When rock-salt YSe (space group Fm-3m) (+0.8% [001] uniaxial strain) is calculated with SOGGA, the density of states within about 0.2 eV of the Fermi energy is 0.486 states/eV per atom, the average vF is 8.532 10⁵ m/s, the total energy per atom referenced to zero strain is 0.903 meV per atom and the σ (uniaxial, tension positive) is 1.645 GPa.
We ran DFT-r2SCAN on Pu3PbH (space group Pm-3m) and found that its Bader volume averaged over Pu sites is 24.8 Å^3, its Bader volume averaged over Pb sites is 35.4 Å^3 and its Bader volume averaged over H sites is 6.3 Å^3.
We ran r²SCAN+rVV10 on PaPuSe4 (space group P4/mmm) (remark: One compound that might be among its lowest competing phases, PaPu2Se5 (structure by analogy, space group Pnma, with 32 atoms in its primitive cell), went uncalculated, so the energy above the hull may be too low) and found that its ΔE_hull is 11 meV per atom.
When BaSrAg2P2 (space group P-3m1) ((0001)-plane biaxial strain: -3.6%, cell clamped out of plane) is calculated with M05-2X, the calculated energy gap is 2.36 eV.
When the (11-20) face of BaNiGe2 (space group R-3m) (8.1 Å thick layer) is calculated with r²SCAN+rVV10, the work function Φ is 3.13 eV.
When Ga4SnSb2Te (space group I-4) is calculated with DFT-r2SCAN, the density is 5.42 g/cm³, the decomposition energy (negative if stable) is 23 meV per atom and the cohesive energy is 2.94 eV/atom.
We ran DFT-r2SCAN on Sc13N15 (space group P4/mmm) and found that its density is 3.98 g/cm³, its decomposition energy (negative if stable) is 48 meV per atom and its cohesive energy is 6.41 eV/atom.
We ran DFT-r2SCAN on CeGdNi2As2 (space group P-3m1) and found that its magnetization M is 1.36 μB per atom.
When Al6P5As (space group C222) (at 2 GPa) is calculated with DFT-r2SCAN, the unit cell dimension a is 5.466 Å, the cell length b is 16.39 Å, the lattice constant c is 5.466 Å, the density is 2.655 g/cm³, the average nearest-neighbor distance is 2.360 Å and the shortest P–X distance (X in the first shell) is 2.354 Å.
Measurements on Ba2SnS4 (Pna21) find a volume of 29.54 Å³/atom (diffraction). We ran DFT-r2SCAN on Ba2SnS4 (space group Ama2) and found that its volume per atom is 30.7 Å³/atom.
When MnSi3 deposited on a-ZrO2 is calculated with r²SCAN with HSE06 band edges (remark: a learned potential made the glass; doubtful), the φBp is 3.939 eV.
When a missing Hg atom in HgBeSe2 (space group I-42d) is calculated with r²SCAN with HSE06 band edges, the zero-phonon line for electron capture in charge state -1 is 1.27 eV, the Franck–Condon relaxation energy on electron trapping by the -1 charge state is 0.46 eV, the ⟨ħω⟩ (e⁻ capture, initial q = -1) is 33 meV, the classical energy barrier to non-radiative electron capture by the defect in charge state -1 is 0.35 eV, the photoluminescence peak energy for radiative recombination of a conduction-band electron with the defect in charge state -1 is 0.80 eV and the 300 K emission peak width (FWHM) for capture of a CBM electron by the -1 charge state is 0.39 eV.
When YAlSi (space group Cmcm) is calculated with DFT-r2SCAN, the elastic constant C44 is 62.1 GPa, the elastic constant C55 is 53.1 GPa and the elastic constant C66 is 92.1 GPa.
When Ca4PdGa3 (space group Pmm2) is calculated with DFT-r2SCAN, the main component Vzz of the EFG tensor at Pd is -7.84 ×10²¹ V/m², the ηQ(Pd) is 0.61, the Pd NQCC (absolute value) is 125 MHz and the maximum palladium nuclear quadrupole resonance (NQR) frequency is 35.3 MHz.
When NiCu2Sn4 (space group C2/m) (-1% [001] uniaxial strain) is calculated with r²SCAN+rVV10, the density of states within about 0.2 eV of the Fermi energy is 0.318 states/eV per atom, the total energy per atom referenced to zero strain is 0.613 meV per atom and the σ (uniaxial, tension positive) is -1.171 GPa.
When Ca3Ni6Sb4As2 (space group Immm) is calculated with DFT-r2SCAN, the ratio of absorption cross-section to particle volume for a small sphere suspended in water at wavelengths of 400 to 700 nm is 21 μm²/μm³ and the ratio of absorption cross-section to particle volume for a small sphere suspended in water at wavelengths of 700 to 1350 nm is 7.7 μm²/μm³.
We ran DFT-PBEsol on In4GeS3 (space group I4/mmm) and found that its volume per atom is 21.6 Å³/atom.
We ran r²SCAN+rVV10 on Rb2CdSnSe4 (space group I-42m) and found that its in-plane electron effective mass m*ab is 0.42 m₀ and its electron effective mass along [001] is 0.23 m₀.
When the 121Sb nuclear gamma resonance (NGR) spectrum of Li3SbS4 (space group I-42m) is calculated with DFT-r2SCAN, the Sb Mössbauer isomer shift with respect to InSb is 2.70 mm/s, the eQV_zz(Sb) is -0.08 mm/s, the main component Vzz of the EFG tensor at Sb is 0.187 ×10²¹ V/m² and the ηQ(Sb) is 0.00.
We ran DFT-r2SCAN on the (201) face of MgPdW2O8 (space group P42/mmc) (remark: perhaps lowered by a distortion) and found that its surface energy σ is 0.56 J/m^2.
We ran r²SCAN+rVV10 on tetragonal SrTiN2(001) covered by cubic CdS(100) and found that its work of separation W_sep is 0.870 J/m^2, its shortest interfacial contact distance is 2.19 Å and its interfacial dipole is 1.81 eV.
We ran r²SCAN+rVV10 on amorphous Si0.165C0.835:H (15 at.% H, 2.812 g/cc) (remark: a learned potential made the glass; the glass is under strong stress; this method failed its lab check; its conductivities tend to be low) and found that its kAF (T = 100 K) is 0.395 W m-1 K-1, its kAF (T = 150 K) is 0.680 W m-1 K-1, its kAF (T = 200 K) is 0.936 W m-1 K-1, its kAF (T = 250 K) is 1.15 W m-1 K-1, its kAF (T = 400 K) is 1.58 W m-1 K-1 and its kAF (T = 500 K) is 1.75 W m-1 K-1.
We ran r²SCAN shifted to the HSE06 gap on Ac2(CN2)S2 (space group C2/m) and found that its RI at 589 nm (along b) is 2.12, its 589 nm refractive index for polarization 22° off the c-axis is 2.15 and its principal refractive index at 589 nm (14° from a) is 2.43.
We ran DFT-r2SCAN on Y2PdPt (space group Pmn21) and found that its 4d-projected local density of states at the Fermi level per eV per yttrium atom is 0.78, its 4d-projected local density of states at the Fermi level per eV per palladium atom is 0.095 and its 5d-projected local density of states at the Fermi level per eV per platinum atom is 0.11.